When Rb2ZnMnF6 (rubidium zinc manganese fluoride) (Fm-3m, no. 225) is calculated with HSE06 hybrid DFT, the theoretical bandgap energy is 4.89 eV.
When a neutral phosphorus monovacancy (site 6 of 6) in ordered Ga0.375Al0.625P (Amm2, no. 38) (32-atom cell, chemical potentials of the pure elements) is calculated with MACE-MPA-0 (machine-learned potential), the E_f is 3.40 eV.
We ran r2SCAN meta-GGA on Ni2HfSn (P63/mmc) and found that its tin 5p occupation number per atom is 3.1 and its EF-referenced center of mass of the occupied Sn 5p partial DOS is -3.81 eV.
We ran HSE06 hybrid DFT on a random substitutional alloy of CdSi(As0.107P0.893)2 (I-42d, no. 122) and found that its theoretical bandgap energy is 1.95 eV.
We ran r2SCAN+rVV10 on RbCu2I3 (rubidium copper iodide) (Cmcm, no. 63) and found that its shear elastic modulus is 8.4 GPa, its E-modulus is 21.7 GPa, its Poisson's ratio (μ) is 0.30, its volumetric mass density is 4.97 g/cm3, its bulk modulus B is 16.0 GPa and its universal anisotropy index A^U is 1.8.
We ran r2SCAN meta-GGA on the Ba-Ag-Sn compound BaAgSn3 (I4mm, no. 107) and found that its colour parameter L* is 80, its CIELAB a* is 1, its yellowness (b*) is 1 and its CIELAB chroma C* is 1.
We ran r2SCAN meta-GGA on Mg4SiS6 (Cc, no. 9) and found that its mean Bader effective charge QB of Mg is 1.69 e, its mean Bader effective charge QB of Si is 2.74 e and its mean Bader effective charge QB of S is -1.58 e.
We ran r2SCAN meta-GGA on the Ti-Co compound Ti2Co3 (I4/mmm, no. 139) and found that its E_form is -0.31 eV atom⁻¹.
When Cs2PbSi (cesium lead silicide) (P-42c, no. 112) (temperature: 300) is calculated with r2SCAN meta-GGA, the c-axis lattice thermal conductivity at 300 K from the Boltzmann transport equation with r2SCAN is 0.16 W/(m·K).
We ran r2SCAN meta-GGA on AgCuSe4 (P2/c) and found that its mean Bader effective charge QB of Ag is 0.37 e, its mean Bader effective charge QB of Cu is 0.51 e and its mean Bader effective charge QB of Se is -0.22 e.
We ran optB86b-vdW on HfRe3S4Te4 (R3m, no. 160) and found that its DOS within ~0.4 eV of EF is 0.465 states/eV per atom.
We ran rVV10 on HfSn2S3Se3 (P3m1, no. 156) and found that its elastic stiffness coefficient c13 is 14.79 GPa, its elastic stiffness coefficient c33 is 35.92 GPa, its elastic stiffness coefficient c44 is 9.30 GPa and its Poisson's ratio from the Hill-averaged bulk and shear moduli is 0.261.
We ran r2SCAN meta-GGA on Ce2TcNi3Si4 (cerium technetium nickel silicide) (P-4m2, no. 115) and found that its D(EF) is 0.50 per eV per atom.
We ran PBE+D3 on spinel MnCr2S4 (remark: D3 may have made this false) and found that its E_form is -0.84 eV atom⁻¹.
We ran HSE06 + SOC on holes in Mg2ZnMoO6 (R3) and found that its peak τ-scaled power factor σS²/τ at 300 K is 21 ×10¹⁰ W/(m K² s), its peak τ-scaled power factor σS²/τ at 600 K is 42 ×10¹⁰ W/(m K² s) and its peak τ-scaled power factor σS²/τ at 900 K is 53 ×10¹⁰ W/(m K² s).
When SrNiAs (I41md) is calculated with r2SCAN meta-GGA, the Ni quadrupolar coupling constant CQ (absolute value) is 9.10 MHz, the highest Ni NQR frequency is 4.57 MHz, the arsenic electric field gradient (Vzz) is 2.32 ×10²¹ V/m², the (Vxx − Vyy)/Vzz at the As site is 0.90, the As quadrupolar coupling constant CQ (absolute value) is 17.5 MHz and the highest As NQR frequency is 9.84 MHz.
We ran HSE06 hybrid DFT on Na3FeIn2O6 (sodium iron indium oxide) (C2/m, no. 12) and found that its theoretical smallest direct band-gap energy Eg,dir is 3.66 eV.
When the La-Zn-Al compound La2ZnAl3 (P63/mmc, no. 194) is calculated with r2SCAN meta-GGA, the D(EF) is 0.40 per eV per atom.
Experiment gives CsMnP (P4/nmm) an ordered moment of 3.55 μB (for Mn, at 5 K, by neutron diffraction, on a powder). When CsMnP (cesium manganese phosphide) (P4/nmm, no. 129) is calculated with r2SCAN+rVV10, the largest site-resolved magnetic moment is 3.88 Bohr magnetons, the magnetization is 0.00 T and the ferromagnetic stabilization energy relative to the lowest competing magnetic order is -465 meV per magnetic atom.
When TlSrLaBr6 (thallium strontium lanthanum bromide) (P-31c, no. 163) is calculated with r2SCAN+rVV10, the E_form is -1.97 eV atom⁻¹.
When a cadmium monovacancy in Mg2CdSeS2 (Cmc21, no. 36) is calculated with DD-RSH-CAM, the (4+/3+) thermodynamic transition level above the valence band edge is 0.02 eV, the (4+/3+) thermodynamic transition level below the conduction band edge is 4.26 eV, the (3+/2+) thermodynamic transition level above the valence band edge is 0.28 eV, the (3+/2+) thermodynamic transition level below the conduction band edge is 4.00 eV, the (2+/0) thermodynamic transition level above the valence band edge is 1.69 eV and the (2+/0) thermodynamic transition level below the conduction band edge is 2.59 eV.
We ran r2SCAN+rVV10 on an ordered Mg0.2Hg0.8S(10-10) slab (P3m1, no. 156) (top layer Mg2Hg3S5, then Hg5S5 and, on the other side, top layer Hg5S5, then Mg2Hg3S5) and found that its average surface energy is 0.39 J m-2 and its directionally averaged mean tensile surface stress f is 0.1 N/m.
We ran HSE06 hybrid DFT on PbVBr4 (lead vanadium bromide) (C2/m, no. 12) and found that its theoretical smallest direct band-gap energy Eg,dir is 3.00 eV and its theoretical band-gap energy (incl. SOC) is 2.57 eV.
When Mn2PaF11 (manganese protactinium fluoride) (C2/c, no. 15) is calculated with r2SCAN+U, the maximum spin moment within an atomic sphere is 3.15 Bohr magnetons and the energy of the most stable non-altermagnetic spin configuration with respect to the most stable altermagnetic one is -8.0 meV per magnetic atom.